| crystal | symmetry | case | method | remark | result | measured |
|---|---|---|---|---|---|---|
| Sn2CuIn | P4/mmm | - | PET-OMAD-S (machine-learned potential) | doubtful: it relaxed to a cell whose proportions differ from the given one's by over 8% | lowest optical phonon at the zone centre (negative if imaginary) -53.40 cm⁻¹ | - |
| tetragonal CuWNbTa | P4mm | - | SevenNet-0 (machine-learned potential) | - | lowest optical phonon at the zone centre (negative if imaginary) 68.89 cm⁻¹ | - |
| tetragonal SnNi<sub>4</sub>La<sub>2</sub>As<sub>3</sub> | P-4m2 | - | r2SCAN | - | field gradient Vzz (La) -4.59 ×10²¹ V/m²; field gradient's asymmetry (La) 0.91; quadrupole coupling size (La) 22.8 MHz; highest NQR line (La) 4.46 MHz; field gradient Vzz (Sn) -22.4 ×10²¹ V/m²; field gradient's asymmetry (Sn) 0.00 | - |
| triclinic Ti<sub>8</sub>BaO<sub>16</sub> | P-1 | - | HSE06 | - | sizes of the largest moments within atomic spheres (Ti) 0.59 μB | - |
| chalcopyrite SnZnAs<sub>2</sub> | I-42d | - | r2SCAN | - | Frohlich binding (hole) 4 meV; Frohlich binding (electron) 1 meV | - |
| chalcopyrite GaAgSe<sub>2</sub> | - | Ga<sub>i</sub>, at the allowed chemical potentials that minimize its formation energy | r2SCAN with HSE06 band edges | further charges may be stable | formation energy with Fermi level at valence band top (charge +2) 1.15 eV; formation energy with Fermi level at valence band top (charge +1) 1.52 eV; formation energy with Fermi level at valence band top (charge 0) 2.91 eV | - |
| tetragonal Au<sub>2</sub>KO<sub>4</sub> | I4<sub>1</sub>/a | - | r2SCAN | - | field gradient Vzz (K) 0.22 ×10²¹ V/m²; field gradient's asymmetry (K) 0.00; quadrupole coupling size (K) 0.324 MHz; highest NQR line (K) 0.162 MHz; field gradient Vzz (O) 11.1 ×10²¹ V/m²; field gradient's asymmetry (O) 0.60 | - |
| C18H14ClF3O2 | P21 | - | r2SCAN+rVV10 | - | energy above hull 232 meV/atom; cohesive energy 5.07 eV/atom; density 1.54 g/cm³ | - |
| orthorhombic TiBi<sub>2</sub>O<sub>5</sub> | Pnma | (101) surface plane, top layer O, then Ti and 2 O, from the bulk band edges | HSE06 | - | surface electron affinity 2.41 eV | - |
| KTl2VO4 | Pmn21 | - | r2SCAN+rVV10 | - | electron effective mass 0.87 electron masses | - |
| orthorhombic La<sub>2</sub>MgSr | Pmm2 | - | LDA | - | density of states within about 0.2 eV of the Fermi level 1.118 states/eV per atom; mean Fermi velocity 2.850 10⁵ m/s | - |
| hexagonal Ag<sub>4</sub>PdSr | P-6m2 | - | r2SCAN | - | states at the Fermi level per eV per atom of its element (Sr 4d) 0.31; states at the Fermi level per eV per atom of its element (Pd 4d) 0.15; states at the Fermi level per eV per atom of its element (Ag 4d) 0.039 | - |
| monoclinic PdBa<sub>6</sub>As<sub>2</sub>N | P2<sub>1</sub>/c | - | r2SCAN+rVV10 | - | quadrupole coupling size (N) 0.578 MHz; highest NQR line (N) 0.533 MHz | - |
| trigonal WNbS<sub>3</sub>Se | P3m1 | - | r2SCAN+D3(BJ) | - | density 6.480 g/cm³; mean distance to the nearest neighbour 2.457 Å; lattice constant a 3.275 Å; lattice constant c 12.47 Å; mean distance from the Nb site to its 6 nearest neighbours 2.508 Å | - |
| tetragonal Ag<sub>3</sub>PS<sub>4</sub> | I-42m | - | PBEsol | - | calculated band gap 0.95 eV | Ag3PS4 (Pmn21): optical gap 2.43 eV (at room temperature, by diffuse reflectance) |
| rhombohedral Cu<sub>3</sub>Mg<sub>2</sub>Sc<sub>2</sub> | R-3m | - | r2SCAN | - | elastic constant (C11) 121 GPa; elastic constant (C12) 72.6 GPa; elastic constant (C13) 33.1 GPa; elastic constant (C33) 116 GPa; elastic constant (C44) 31.5 GPa; elastic constant (C14) 3.3 GPa | - |
| tetragonal AlZn<sub>2</sub>Rh<sub>4</sub>Ti | P4/mmm | - | r2SCAN | - | plasma energy (a) 3.9 eV; plasma energy (c) 4.3 eV | - |
| monoclinic Bi<sub>2</sub>In<sub>2</sub>Sr<sub>2</sub>As | C2/m | - | r2SCAN+rVV10 | - | volume 31.3 Å³ per atom | - |
| tetragonal SnAl<sub>2</sub>Ga<sub>2</sub> | I4/mmm | - | r2SCAN | - | formation energy 0.13 eV per atom | - |
| monoclinic HfCu<sub>2</sub>Te<sub>2</sub>Se | C2/m | Al<sub>Hf</sub>, at the allowed chemical potentials that minimize its formation energy | r2SCAN with HSE06 band edges | - | formation energy with Fermi level in mid gap 0.63 eV | - |
| monoclinic NbLiO<sub>3</sub> | C2/m | - | r2SCAN | - | mean Bader basin volume (Li) 3.4 Å³; mean Bader basin volume (Nb) 9.1 Å³; mean Bader basin volume (O) 16.0 Å³ | - |
| CaSrAgGa | F-43m | - | PBEsol | - | lowest optical phonon at the zone centre (negative if imaginary) 62.49 cm⁻¹; electron-phonon coupling constant λ 0.481; electrons' mean free path at 300 K 4.805 nm | - |
| tetragonal PrNaO<sub>2</sub> | I4<sub>1</sub>/amd | - | r2SCAN | - | field gradient Vzz (Na) 2.16 ×10²¹ V/m²; field gradient's asymmetry (Na) 0.00; quadrupole coupling size (Na) 5.43 MHz; highest NQR line (Na) 2.71 MHz; field gradient Vzz (O) -1.85 ×10²¹ V/m²; field gradient's asymmetry (O) 0.79 | - |
| Cd2ZnO3 | Imm2 | Li on Cd's site, in the growth that favours it most | r2SCAN with HSE06 band edges | further charges may be stable | formation energy with Fermi level at valence band top (charge +1) 2.06 eV; formation energy with Fermi level at valence band top (charge 0) 1.77 eV; formation energy with Fermi level at valence band top (charge -1) 1.98 eV | - |
| tetragonal CdAgNaGeSe<sub>4</sub> | I-4 | - | r2SCAN+D3(BJ)-ATM | - | calculated band gap 1.30 eV | - |
| orthorhombic Y<sub>2</sub>Ge<sub>5</sub> | Pmmn | pH: 7 | a Pourbaix diagram (r2SCAN, with tabulated energies of ions and oxides) | - | driving force to decompose in water at pH 7 and 1.23 V 6.19 eV per atom; share of its atoms other than O and H that dissolve or leave as gas at pH 7 and 1.23 V 43 %; volume of the solids with oxygen that it turns into at pH 7 and 1.23 V, over its own 0.8 | - |
| orthorhombic NO<sub>2</sub>BiF<sub>6</sub> | Cmmm | - | r2SCAN+rVV10 | - | volume 13.6 Å³ per atom | - |
| CuRuTi2 | P4/mmm | - | PET-OMat-S (machine-learned potential) | - | volume 14.6 Å³ per atom | - |
| triclinic Pb<sub>2</sub>HF<sub>10</sub>P | P-1 | - | r2SCAN+rVV10 | - | mean Bader basin volume (Pb) 20.9 Å³; mean Bader basin volume (P) 2.1 Å³; mean Bader basin volume (H) 0.8 Å³; mean Bader basin volume (F) 13.4 Å³ | - |
| monoclinic Ca<sub>2</sub>TeO<sub>5</sub> | C2/c | at T = 600 K | r2SCAN | - | lattice thermal conductivity 2.5 W/(m K); isotopically pure lattice thermal conductivity 2.5 W/(m K); lattice thermal conductivity in 100 nm grains 2.2 W/(m K); lattice thermal diffusivity 0.83 mm²/s; isochoric heat capacity 3.00 MJ/(m³ K); heat capacity weighted anharmonic linewidth percent of frequency 5.0 | - |
| cubic CoSrP | P2<sub>1</sub>3 | - | r2SCAN | - | nearest neighbours (Co–P) 2.19 Å; nearest neighbours (Sr–Co) 2.89 Å | - |
| rhombohedral VLiSe<sub>2</sub> | R3m | (11-20) surface plane, 6.7 Å thick | LDA | - | surface electron affinity 4.97 eV | - |